With r²SCAN, we obtain for La3TaPd12 (P4/mmm) an energy above hull of 15 meV/atom, a cohesive energy of 5.03 eV/atom, a states at Fermi level of 0.15 per eV per atom, an unenhanced Sommerfeld coefficient of 5.8 mJ/(mol K²), a density of 11.01 g/cm³ and a formation energy with spin-orbit coupling of -0.718 eV/atom.

With r²SCAN, we obtain for Mg2Pd5GaSi2 (P4/mbm, tetragonal) an energy above hull of 69 meV/atom, a cohesive energy of 4.22 eV/atom, a states at Fermi level of 0.31 per eV per atom, an unenhanced Sommerfeld coefficient of 7.4 mJ/(mol K²) and a density of 7.55 g/cm³.

With r2SCAN+rVV10, we obtain for ordered Hg0.5Cd0.5Te0.5Se0.5 (R3m, rhombohedral) an energy above hull of 41 meV/atom, a cohesive energy of 2.22 eV/atom, a states at Fermi level of 0.003 per eV per atom, an unenhanced Sommerfeld coefficient of 0.012 mJ/(mol K²), a density of 6.83 g/cm³ and a formation energy with spin-orbit coupling of -0.411 eV/atom.

Calculations on ScRh2Ag (P4/mmm, tetragonal) with PBEsol+DMFT yield an electronic heat capacity coefficient γ of 16.640 mJ/(mol K²).

With r²SCAN, we obtain for ZrTi3Zn (Cmcm, orthorhombic) an energy above hull of 48 meV/atom, a cohesive energy of 4.32 eV/atom, a states at Fermi level of 0.87 per eV per atom, an unenhanced Sommerfeld coefficient of 10.30 mJ/(mol K²) and a density of 5.58 g/cm³.

Calculations on Mg3Ag (P6_3/mmc, hexagonal) with r²SCAN yield an energy above hull of 20 meV/atom, a cohesive energy of 2.11 eV/atom, a states at Fermi level of 0.29 per eV per atom, an unenhanced Sommerfeld coefficient of 2.72 mJ/(mol K²) and a density of 3.79 g/cm³.

Calculations on VSnS3Se (Pm, monoclinic) (on the lattice of TaSnS3Se) with PBEsol+DMFT yield an electronic heat capacity coefficient γ of 26.304 mJ/(mol K²).

With r2SCAN+rVV10, we obtain for MnInGaS4 (R3m, rhombohedral) an energy above hull of 89 meV/atom, a cohesive energy of 3.88 eV/atom, a states at Fermi level of 0.13 per eV per atom, an unenhanced Sommerfeld coefficient of 2.24 mJ/(mol K²) and a density of 4.04 g/cm³.

With r2SCAN+rVV10, we obtain for non-crystalline WO3-doped TeO2 (20 mol% WO3) (remark: a learned potential made the glass) a vibrational entropy at 300 K of 2.80 k_B per atom and a zero-point energy of 64.8 meV/atom.

With r²SCAN, we obtain for Au6Zn (R-3m, rhombohedral) an energy above hull of 43 meV/atom, a cohesive energy of 3.19 eV/atom, a states at Fermi level of 0.28 per eV per atom, an unenhanced Sommerfeld coefficient of 4.55 mJ/(mol K²), a density of 17.27 g/cm³ and a formation energy with spin-orbit coupling of -0.044 eV/atom.

With PBEsol+DMFT, we obtain for Ag2NiAl4 (R-3m, rhombohedral) an electronic heat capacity coefficient γ of 4.648 mJ/(mol K²).

Calculations on Pt2Al3 with Sb on 1 of 12 Al sites with r²SCAN (remark: it fails the test of stability) yield a volume change on forming from the elements of -0.434 %, a heat of formation of -0.971 eV/atom and an energy above competing phases of 0.073 eV/atom.

In experiments on CoTe2 (Pnnm), the band gap is 0 eV (a metal, no gap) and the Sommerfeld coefficient is 12.45 mJ/(mol K²) (below 7 K, from the heat capacity, on a single crystal). With PBEsol+DMFT at 600 K with a fixed double counting, paramagnetic, we obtain for 1T-cobalt ditelluride (double counting: fixed, kelvin: 600) a paramagnet's gap by DMFT of 0.0 eV, a mass enhancement by DMFT of 1.20, an electronic heat capacity coefficient γ by DMFT, per formula unit of 3.8 mJ/(mol K²), a paramagnet's largest lasting local moment along one axis by DMFT of 0.10 μB and a largest instantaneous local moment along one axis by DMFT of 1.32 μB.

With r2SCAN+rVV10, we obtain for BaSbAs (Amm2) an energy above hull of 9 meV/atom, a cohesive energy of 3.64 eV/atom, a states at Fermi level of 0.28 per eV per atom, an unenhanced Sommerfeld coefficient of 1.98 mJ/(mol K²), a density of 5.76 g/cm³ and a formation energy with spin-orbit coupling of -0.952 eV/atom.

Calculations on Rh3Ir (Pm-3m, cubic) with PBEsol+DMFT yield an electronic heat capacity coefficient γ of 13.236 mJ/(mol K²).

Calculations on Y3NiHfN5 (P2_1/c, monoclinic) with PET-MAD, harmonic, on a structure that the potential relaxed and DFT didn't yield a ratio of the lowest phonon gap's upper edge to its lower (1 if there is no gap) by a learned potential of 1.04, a zero-point energy by a learned potential of 61.9 meV per atom and a vibrational entropy at 298 K by a learned potential of 200 J/(mol K).

With r²SCAN, we obtain for Mn3As (Cmcm, orthorhombic) an isochoric heat capacity (50 K) of 27.2 J/(mol K), an isochoric heat capacity (100 K) of 64.8 J/(mol K), an isochoric heat capacity (200 K) of 88.4 J/(mol K), an isochoric heat capacity (298 K) of 94.4 J/(mol K), an isochoric heat capacity (600 K) of 98.4 J/(mol K) and an isochoric heat capacity (1000 K) of 99.2 J/(mol K).

Calculations on LaBN (Cmcm, orthorhombic) with r²SCAN yield an energy above hull of 65 meV/atom, a cohesive energy of 6.19 eV/atom, a states at Fermi level of 0.27 per eV per atom, an unenhanced Sommerfeld coefficient of 1.92 mJ/(mol K²) and a density of 6.33 g/cm³.

Calculations on HoGaO3 (Pnma) with harmonic phonons in HSE06 (as a correction to r2SCAN's) yield a vibrational entropy at 298 K by HSE06 of 99.5 J/(mol K), a harmonic heat capacity at 298 K by HSE06 of 97.5 J/(mol K), a ratio of the lowest phonon gap's upper edge to its lower (1 if there is no gap) by HSE06 of 1.05, a highest phonon at Γ without the LO shift by HSE06 of 686 cm⁻¹, a most imaginary phonon (negative, or 0 if there is none) by HSE06 of 0 cm⁻¹ and a lowest optical phonon at Γ (negative if imaginary) by HSE06 of 85 cm⁻¹.

Calculations on TiPdBi (I4/mmm, tetragonal) with r²SCAN yield an energy above hull of 5 meV/atom, a cohesive energy of 4.09 eV/atom, a states at Fermi level of 0.61 per eV per atom, an unenhanced Sommerfeld coefficient of 4.32 mJ/(mol K²), a density of 9.93 g/cm³ and a formation energy with spin-orbit coupling of -0.363 eV/atom.

With PBEsol+DMFT, we obtain for TiAg (P4/mmm) an electronic heat capacity coefficient γ of 8.470 mJ/(mol K²).

Calculations on Rh7Sn (Fm-3m, cubic) with r²SCAN yield an energy above hull of 8 meV/atom, a cohesive energy of 5.30 eV/atom, a states at Fermi level of 0.91 per eV per atom, an unenhanced Sommerfeld coefficient of 17.12 mJ/(mol K²), a density of 12.11 g/cm³ and a formation energy with spin-orbit coupling of -0.135 eV/atom.

With r²SCAN, we obtain for ordered TiGa0.5Al1.5 (Cmmm, orthorhombic) an energy above hull of 1 meV/atom, a cohesive energy of 4.31 eV/atom, a states at Fermi level of 0.40 per eV per atom, an unenhanced Sommerfeld coefficient of 2.85 mJ/(mol K²) and a density of 4.36 g/cm³.

With r²SCAN, we obtain for LaSc6Zr2 (P-6m2, hexagonal) an energy above hull of 87 meV/atom, a cohesive energy of 4.30 eV/atom, a states at Fermi level of 1.12 per eV per atom, an unenhanced Sommerfeld coefficient of 23.67 mJ/(mol K²) and a density of 4.21 g/cm³.

Calculations on ordered InP0.4As0.4Sb0.2 (Imm2, orthorhombic) with PET-OMAD-S (machine-learned potential) yield a lowest optical phonon at the zone centre (negative if imaginary) of 35.53 cm⁻¹, a mean linear thermal expansion coefficient at 300 K of 3.770 10⁻⁶/K, a mean Grüneisen parameter at 300 K of 0.446, a heat capacity at constant pressure at 300 K of 47.00 J/(mol K) and an entropy at 298.15 K of 77.04 J/(mol K).

With r²SCAN, we obtain for Co4ZnGa11 (P2/m, monoclinic) an energy above hull of 0.0 meV/atom, a cohesive energy of 3.42 eV/atom, a states at Fermi level of 0.35 per eV per atom, an unenhanced Sommerfeld coefficient of 13.3 mJ/(mol K²) and a density of 7.28 g/cm³.

Calculations on CsCl-type ScAl with GGA-PBEsol yield a mean linear thermal expansion coefficient at 300 K of 12.82 10⁻⁶/K, a mean Grüneisen parameter at 300 K of 1.553, a heat capacity at constant pressure at 300 K of 46.56 J/(mol K) and an entropy at 298.15 K of 53.60 J/(mol K).

Calculations on CsAcAu2Sb2 (P-3m1, trigonal) with r2SCAN+rVV10 yield an energy above hull of 0.0 meV/atom, a cohesive energy of 3.84 eV/atom, a states at Fermi level of 0.12 per eV per atom, an unenhanced Sommerfeld coefficient of 1.74 mJ/(mol K²), a density of 8.51 g/cm³ and a formation energy with spin-orbit coupling of -0.865 eV/atom.

Calculations on Mg2Ni7P4 (Pmn21) with r²SCAN yield an energy above hull of 0.0 meV/atom, a cohesive energy of 4.40 eV/atom, a states at Fermi level of 0.50 per eV per atom, an unenhanced Sommerfeld coefficient of 15.2 mJ/(mol K²) and a density of 6.02 g/cm³.

Calculations on W2Co3PtNi2 (Pmm2, orthorhombic) with PBEsol+DMFT yield an electronic heat capacity coefficient γ of 18.424 mJ/(mol K²).

With r²SCAN, we obtain for LaPd2Si (Pnma, orthorhombic) an energy above hull of 17 meV/atom, a cohesive energy of 5.14 eV/atom, a states at Fermi level of 0.39 per eV per atom, an unenhanced Sommerfeld coefficient of 3.72 mJ/(mol K²) and a density of 8.21 g/cm³.

With r²SCAN, we obtain for BiZn2O2(PO4) (Pnma, orthorhombic) an isochoric heat capacity (50 K) of 39 J/(mol K), an isochoric heat capacity (100 K) of 88 J/(mol K), an isochoric heat capacity (200 K) of 150 J/(mol K), an isochoric heat capacity (298 K) of 184 J/(mol K), an isochoric heat capacity (600 K) of 226 J/(mol K) and an isochoric heat capacity (1000 K) of 240 J/(mol K).